compound & space group & system & method & remark & result & observed \\
\hline
hexagonal TbCuPb & P6$_{3}$mc & - & r2SCAN & - & shear modulus of elasticity 51.3 GPa; E 126 GPa; ν 0.23; mass density 10.6 g/cc; bulk modulus under hydrostatic loading 77.1 GPa; universal anisotropy 0.16 & - \\
orthorhombic AgZrF$_{5}$ & Immm & CB electrons & HSE06 + SOC & - & highest power factor normalised by the relaxation time at room temperature 7.6 ×10¹⁰ W/(m K² s); highest power factor normalised by the relaxation time at 600 K 24 ×10¹⁰ W/(m K² s); highest power factor normalised by the relaxation time at 900 K 44 ×10¹⁰ W/(m K² s) & - \\
La2Au2SnSi & P3m1 & - & r2SCAN & - & shear modulus of elasticity 35.9 GPa; E 93.7 GPa; ν 0.30; mass density 9.00 g/cc; bulk modulus under hydrostatic loading 73.0 GPa; universal anisotropy 0.75 & - \\
monoclinic Ga$_{2}$AlNAs$_{2}$ & Cm & - & r2SCAN & - & DOS near E$_{F}$ (about ±0.2 eV) 0.017 states/eV per atom & - \\
orthorhombic Cu$_{3}$Si (tricopper silicide) & Pmmn & - & r2SCAN & - & plasma frequency 7.09 eV; Fermi-surface rms average of v$_{F}$ 9.44 ×10⁵ m/s; ρλ 9.52 ×10⁻¹⁶ Ω m²; ω$_{p}$,min 6.37 eV; highest plasma frequency ω$_{p}$ in any direction 7.92 eV; ρ$_{0λ}$ along the best axis 8.17 ×10⁻¹⁶ Ω m² & - \\
tetragonal Sr$_{3}$HfO$_{5}$ & P4/mmm & - & r2SCAN & - & mass density 5.95 g/cc; cohesive energy (E$_{coh}$) 6.17 eV/atom & - \\
HfIrPdGa & I-4m2 & - & r2SCAN & - & n(Hf 5d) per atom summed over filled states 3.0; normalized first moment of the occupied Hf 5d projected density of states about E$_{F}$ -3.50 eV; n(Ir 5d) per atom summed over filled states 8.0; normalized first moment of the occupied Ir 5d projected density of states about E$_{F}$ -3.25 eV; n(Pd 4d) per atom summed over filled states 9.1; normalized first moment of the occupied Pd 4d projected density of states about E$_{F}$ -4.19 eV & - \\
tetragonal Mg$_{2}$ZnV$_{2}$O$_{8}$ & I$\bar{4}$ & temperature: 300 & Boltzmann equation in PET-MAD, on a structure that the potential relaxed and DFT didn't & - & mean phonon thermal conductivity κ$_{ph}$ at room temperature from the Peierls-Boltzmann equation with a learned interatomic potential 1.50 W/(m K); lattice contribution to the thermal conductivity at room temperature, maximum over all directions (Boltzmann transport, machine-learnt potential) 1.72 W/(m K); min. principal κ$_{L}$ (300 K, BTE, MLIP) 1.05 W/(m K); lattice thermal conductivity anisotropy ratio κ$_{max}$/κ$_{min}$ at room temperature (BTE, machine-learned potential) 1.65; Tr(κ$_{L}$)/3 of the isotope-pure crystal at room temperature from the phonon Boltzmann equation with an ML interatomic potential 1.50 W/(m K); mean relative phonon linewidth at room temperature (BTE, machine-learning potential) 3.98 % & - \\
monoclinic GaNbO$_{4}$ (gallium orthoniobate) & C2/m & - & r2SCAN & - & mass density 5.04 g/cc; energy relative to the most stable decomposition products -11 meV/atom; cohesive energy (E$_{coh}$) 6.00 eV/atom & - \\
NaCl(100) on top of Li$_{2}$O(111), lattice match 2 & - & - & r2SCAN+rVV10 with HSE06 band edges & - & valence band step from Li$_{2}$O to NaCl -2.38 eV; conduction band step from Li$_{2}$O to NaCl -2.36 eV & - \\
C15 HfZn$_{2}$ & - & - & B3LYP & - & average volume per atom 17.1 Å3/atom & volume 16.34 Å³/atom (diffraction) \\
orthorhombic LaCuMg$_{2}$S$_{4}$ & Cmcm & - & r2SCAN & - & E$_{f}$ -1.64 eV/atom & - \\
tetragonal NbZn$_{2}$Al & P4/mmm & - & PBEsol & - & bulk modulus B 139 GPa & - \\
chalcopyrite CdGeAs2 & I-42d & - & r2SCAN & - & bulk modulus B 61 GPa & bulk modulus 69.9 GPa (from the measured elastic constants of Hailing et al. 1982) \\
Pd2Pt5P2 & P-1 & - & r2SCAN & - & n(Pd 4d) per atom summed over filled states 9.2; normalized first moment of the occupied Pd 4d projected density of states about E$_{F}$ -2.89 eV; n(Pt 5d) per atom summed over filled states 8.9; normalized first moment of the occupied Pt 5d projected density of states about E$_{F}$ -3.40 eV; n(P 3p) per atom summed over filled states 3.3; normalized first moment of the occupied P 3p projected density of states about E$_{F}$ -6.05 eV & - \\
monoclinic Nd$_{2}$Te$_{4}$O$_{11}$ & C2/c & - & r2SCAN & 4f levels left out & energy above the convex hull 0.0 meV/atom; mass density 6.15 g/cc; heat of formation with spin-orbit effects included -1.947 eV/atom & - \\
Ni2NbPO7 & Cm & - & HSE06 & not the ground state & average volume per atom 11.9 Å3/atom & - \\
monoclinic K$_{2}$MnI$_{2}$Br$_{4}$ & C2/m & - & HSE06 & - & maximum absolute site-projected moment within Mn spheres 3.77 μ_B; maximum absolute site-projected moment within I spheres 0.16 μ_B & - \\
trigonal Sr$_{3}$Ti$_{2}$TaO$_{9}$ & P$\bar{3}$m1 & - & r2SCAN+U & - & N(E$_{F}$) 0.16 per eV per atom & - \\
Mg14ZnCoO16 & Pmmm & - & HSE06 & - & maximum absolute site-projected moment within Co spheres 2.60 μ_B & - \\
hexagonal Hf$_{4}$AlSnN$_{2}$ & P$\bar{6}$m2 & - & r2SCAN & - & Hf 5d projected DOS at the Fermi level (states/eV per Hf atom) 0.50; Al 3p projected DOS at the Fermi level (states/eV per Al atom) 0.14; Sn 5s projected DOS at the Fermi level (states/eV per Sn atom) 0.017; Sn 5p projected DOS at the Fermi level (states/eV per Sn atom) 0.16; N 2p projected DOS at the Fermi level (states/eV per N atom) 0.069 & - \\
cubic Th$_{3}$Ni$_{4}$In$_{13}$ & Pm$\bar{3}$n & - & r2SCAN & - & imaginary part of the interband dielectric function averaged over 800–2500 nm 48.7; average C$_{abs}$/V of a small sphere in water (λ = 700–1350 nm) 3.7 μm² per μm³; average C$_{abs}$/V of a small sphere in water (λ = 400–700 nm) 12.3 μm² per μm³ & - \\
monoclinic K$_{2}$Rh$_{2}$SnO$_{6}$ & C2/m & - & r2SCAN & - & mean atoms-in-molecules (AIM) basin volume for K 18.1 Å3; mean atoms-in-molecules (AIM) basin volume for Rh 12.6 Å3; mean atoms-in-molecules (AIM) basin volume for Sn 10.7 Å3; mean atoms-in-molecules (AIM) basin volume for O 13.3 Å3 & - \\
hexagonal LaPt$_{2}$Zn$_{3}$ & P6/mmm & - & r2SCAN & - & elastic tensor component C$_{11}$ 172 GPa; elastic tensor component C$_{12}$ 79.4 GPa; elastic tensor component C$_{13}$ 102 GPa; elastic tensor component C$_{33}$ 212 GPa; elastic tensor component C$_{44}$ 45.6 GPa & - \\
rhombohedral ordered TlSr$_{0.5}$Ca$_{0.5}$Br$_{3}$ & R3 & - & r2SCAN+rVV10 & - & energy above the convex hull 52 meV/atom; cohesive energy (E$_{coh}$) 3.54 eV/atom; mass density 4.69 g/cc; heat of formation with spin-orbit effects included -1.727 eV/atom & - \\
Co3Ni3Pt & P63/m & - & r2SCAN & - & n(Co 3d) per atom summed over filled states 7.7; normalized first moment of the occupied Co 3d projected density of states about E$_{F}$ -2.92 eV; n(Ni 3d) per atom summed over filled states 8.8; normalized first moment of the occupied Ni 3d projected density of states about E$_{F}$ -2.34 eV; n(Pt 5d) per atom summed over filled states 9.0; normalized first moment of the occupied Pt 5d projected density of states about E$_{F}$ -4.44 eV & - \\
rhombohedral CrBr$_{3}$ (chromium(III) bromide) & R$\bar{3}$ & - & PBE0 & - & Cr spin magnetic moment m$_{s}$ 2.92 μ_B & ordered moment 2.74 μB (rhombohedral layered, for Cr, 6 K, neutron powder diffraction) \\
corundum (aluminium oxide) & - & (Zn$_\text{Al}$–Cu$_\text{i}$) defect complex & r2SCAN & the host may rearrange around Zn_Al–Cu_i(-2); Zn_Al–Cu_i can rearrange into a lower defect & metastable (1-/2-) defect level above the top of the valence band 6.65 eV & - \\
D023 zirconium trialuminide & - & - & r2SCAN & - & DOS near E$_{F}$ (about ±0.4 eV) 0.252 states/eV per atom & - \\
trigonal Cu$_{3}$Be$_{5}$Fe$_{2}$O$_{5}$ & P3m1 & - & r2SCAN & the magnetic order is undecided & net spin moment 0.40 μB/atom & - \\
hexagonal HfVInC & P$\bar{6}$m2 & - & r2SCAN & - & DOS(E$_{F}$) (with SOC) 0.33 per eV per atom & - \\
CoPd6Cu5 & Immm & - & r2SCAN & - & mean atoms-in-molecules (AIM) basin volume for Co 10.6 Å3; mean atoms-in-molecules (AIM) basin volume for Pd 15.7 Å3; mean atoms-in-molecules (AIM) basin volume for Cu 10.9 Å3 & - \\